Task: estimate the r²SCAN+U result for calcite-type iron(III) borate.
Answer: formation energy -2.19 eV per atom

Q: What does a learned potential, quasi-harmonic to first order, on a structure that the potential relaxed and DFT didn't give for Na4MnZr2Cl12 in Cmmm?
A: The mean linear thermal expansion at 300 K by a learned potential is 32.8 10⁻⁶/K, the mean Grüneisen parameter at 300 K by a learned potential is 0.90, the thermal pressure coefficient at 300 K by a learned potential is 1.37 MPa/K, the thermal expansion along a at 300 K by a learned potential is 47.0 10⁻⁶/K, the thermal expansion along b at 300 K by a learned potential is 35.5 10⁻⁶/K and the thermal expansion along c at 300 K by a learned potential is 15.9 10⁻⁶/K.

Q: What does r²SCAN+rVV10 give for trigonal Al₃O₄F in P3̄, No. 147?
A: The density is 3.82 g/cm³, the energy above competing phases is 26 meV/atom and the cohesive energy is 6.37 eV/atom.

Task: estimate the r2SCAN meta-GGA result for In4NPAs2 in Cm.
Answer: calculated band gap 0.00 eV

Q: What does r2SCAN meta-GGA give for Zr3Ru in I-42m?
A: The magnetic moment is 0.00 μB per atom.

Task: estimate the AM05 result for 3R-calcium disilicide in R3̄m, No. 166.
Answer: density of states within about 0.2 eV of the Fermi level 0.253 states/eV per atom and mean Fermi velocity 4.080 10⁵ m/s

Task: estimate the r2SCAN meta-GGA result for orthorhombic GdLuCo₂O₆ in Pmc2₁, No. 26.
Answer: largest atomic moment 6.84 μB, magnetisation 0.80 T and lead of parallel spins over the best other order -1 meV per magnetic atom

Q: What does r2SCAN meta-GGA give for LiCaPb in P-6m2?
A: The magnetic moment is 0.00 μB per atom.

In experiments on unstrained PdTe2 (CdI2 type, P-3m1), the resistivity is 60 μΩ cm (ceramic, 300 K, electrical resistivity). In experiments on unstrained PdTe2 (P-3m1), the electron–phonon coupling constant is 0.59 (polycrystal, by McMillan's formula, McMillan formula with mu* = 0.13). In experiments on unstrained PdTe2 (layered transition metal dichalcogenide, P-3m1), the resistivity is 44 μΩ cm (single crystal, in the basal plane, 295 K, four-point resistivity).
Q: What does DFT (PBEsol) give for merenskyite (palladium ditelluride) (-2.4% biaxial strain parallel to (0001))?
A: The lowest optical phonon at the zone centre (negative if imaginary) is 86.71 cm⁻¹, the resistivity from phonons at 300 K (in the basal plane) is 16.80 μΩ cm, the resistivity from phonons at 300 K (along c) is 18.94 μΩ cm, the electron-phonon coupling constant λ is 0.527 and the electrons' mean free path at 300 K is 8.022 nm.

In experiments on ScAs (Fm-3m), the volume is 20.39 Å³/atom (diffraction).
Q: What does DFT (PBE) give for rock-salt ScAs in Fm-3m?
A: The volume is 20.7 Å³ per atom.

Task: estimate the r²SCAN+rVV10 result for rhombohedral Ra₂AsBr in R3̄m, No. 166.
Answer: magnetic moment 0.00 μB per atom

Task: estimate the revPBE result for orthorhombic W₂IrPt in Pmm2, No. 25.
Answer: calculated band gap 0.00 eV